First-principles data

Q: What does r2SCAN give for AuSn2 with Pt on 4 of 8 Au sites and Al on 6 of 16 Sn sites (remark: it fails the test of stability)?
A: The volume change relative to the constituent elements is 4.31 %, the enthalpy of formation from the elements is -0.3439 eV/atom and the reaction energy for formation from competing phases is 0.1931 eV/atom.

Task: estimate the PBEsol result for Lu2PtPd [Fm-3m, no. 225].
Answer: wavenumber of the lowest-lying optical phonon at the Brillouin zone centre (negative if imaginary) 71.66 cm-1, average linear thermal expansion coefficient at 300 K 11.64 ×10⁻⁶ K⁻¹, macroscopic Grüneisen parameter at 300 K 2.048, heat capacity at constant pressure (300 K) 101.76 J/(mol K) and entropy at 298.15 K 192.56 J/(mol K)

Q: What does r2SCAN give for TaCoGa2 [P4/mmm]?
A: The E above hull is 109 meV/atom, the atomisation energy per atom is 4.78 eV per atom, the density of states at the Fermi level is 0.34 per eV per atom, the γ_bare is 3.24 mJ/(mol K²), the mass density is 11.32 g/cm³ and the SOC-corrected formation energy is -0.185 eV per atom.

Task: estimate the r2SCAN result for Mg2ZrCu [I4/mmm, no. 139].
Answer: E above hull 15 meV/atom, atomisation energy per atom 3.33 eV per atom, density of states at the Fermi level 0.47 per eV per atom, γ_bare 4.40 mJ/(mol K²) and mass density 4.41 g/cm³

Q: What does r2SCAN+rVV10 give for HfGeS3 [Pnma]?
A: The vibrational entropy at 50 K is 22.0 J/(mol K), the vibrational entropy at 100 K is 55.5 J/(mol K), the vibrational entropy at 200 K is 115.0 J/(mol K), the vibrational entropy at 298 K is 158.5 J/(mol K), the vibrational entropy at 600 K is 241.0 J/(mol K) and the vibrational entropy at 1000 K is 304.0 J/(mol K).

Q: What does r2SCAN give for V4Au2CN [P-3m1]?
A: The E above hull is 49 meV/atom, the atomisation energy per atom is 5.34 eV per atom, the density of states at the Fermi level is 0.59 per eV per atom, the γ_bare is 11.12 mJ/(mol K²), the mass density is 10.49 g/cm³ and the SOC-corrected formation energy is -0.611 eV per atom.

Q: What does PBEsol+DMFT give for Mn3Pt [R-3m, no. 166]?
A: The Sommerfeld constant is 57.12 mJ/(mol K²).

Task: estimate the r2SCAN result for SrGa3(BO3)4 [R32].
Answer: vibrational entropy at 50 K 14 J/(mol K), vibrational entropy at 100 K 68 J/(mol K), vibrational entropy at 200 K 198 J/(mol K), vibrational entropy at 298 K 312 J/(mol K), vibrational entropy at 600 K 576 J/(mol K) and vibrational entropy at 1000 K 806 J/(mol K)

Q: What does r2SCAN+U give for barium manganese niobate (Ba3MnNb2O9) [P-3m1, no. 164]?
A: The C_v(50 K) is 68 J/(mol K), the C_v(100 K) is 160 J/(mol K), the C_v(200 K) is 262 J/(mol K), the C_v(298 K) is 309 J/(mol K), the C_v(600 K) is 354 J/(mol K) and the C_v(1000 K) is 366 J/(mol K).

Q: What does r2SCAN, harmonic, at constant volume give for cubic Laves phase ZrZn2?
A: The r²SCAN-calculated harmonic lattice heat capacity C_v at 298 K is 71.4 J/(mol K).

Q: What does r2SCAN+rVV10 give for PtGeO4 [C2/m, no. 12]?
A: The C_v(50 K) is 12.0 J/(mol K), the C_v(100 K) is 31.2 J/(mol K), the C_v(200 K) is 73.8 J/(mol K), the C_v(298 K) is 103.2 J/(mol K), the C_v(600 K) is 135.0 J/(mol K) and the C_v(1000 K) is 144.0 J/(mol K).

Q: What does r2SCAN give for NbAu8 [I4/mmm, no. 139]?
A: The E above hull is 86 meV/atom, the atomisation energy per atom is 3.73 eV per atom, the density of states at the Fermi level is 0.54 per eV per atom, the γ_bare is 11.43 mJ/(mol K²), the mass density is 17.47 g/cm³ and the SOC-corrected formation energy is 0.014 eV per atom.

Task: estimate the PBEsol result for MgCdSTe [R3m, no. 160].
Answer: wavenumber of the lowest-lying optical phonon at the Brillouin zone centre (negative if imaginary) 48.99 cm-1, average linear thermal expansion coefficient at 300 K 5.481 ×10⁻⁶ K⁻¹, macroscopic Grüneisen parameter at 300 K 0.539, heat capacity at constant pressure (300 K) 94.12 J/(mol K) and entropy at 298.15 K 148.76 J/(mol K)

Task: estimate the r2SCAN+rVV10 result for La6Ir2TeSe3 [C2/m, no. 12].
Answer: E above hull 22 meV/atom, atomisation energy per atom 5.95 eV per atom, density of states at the Fermi level 0.51 per eV per atom, γ_bare 14.3 mJ/(mol K²), mass density 7.55 g/cm³ and SOC-corrected formation energy -1.672 eV per atom

Q: What does PBEsol+DMFT give for heazlewoodite (nickel subsulfide) (Ni3S2)?
A: The Sommerfeld constant is 7.730 mJ/(mol K²).
As measured, it has a Sommerfeld coefficient of 8.1 mJ/(mol K²) (at low temperatures, by heat-pulse calorimetry).

Task: estimate the PBEsol+DMFT result for RhCo6Pt [P-6m2].
Answer: Sommerfeld constant 131.36 mJ/(mol K²)